When C5H12CdCl3N (#9) is calculated with r2SCAN+rVV10, the elastic constant C11 is 32.9 GPa, the elastic constant C12 is 13.4 GPa, the elastic constant C13 is 10.5 GPa, the elastic constant C22 is 25.9 GPa, the elastic constant C23 is 10.3 GPa and the elastic constant C33 is 33.6 GPa.
When the (010) surface of olivine Mg2GeO4 (terminated by half a layer of Mg over O) is calculated with DFT-r2SCAN, the outward relaxation of surface Mg atoms relative to the slab center is -0.22 Å.
We ran DFT-r2SCAN on B2 YIr (#221) and found that its ΔHf is -0.86 eV per atom. As measured, YIr (Pm-3m) has a formation enthalpy of -0.683 eV/atom (powder, direct synthesis calorimetry at 1473 K).
We ran DFT-HSE06 on Fe5Cr(PO4)6 (#146) and found that its calculated energy band gap is 2.51 eV.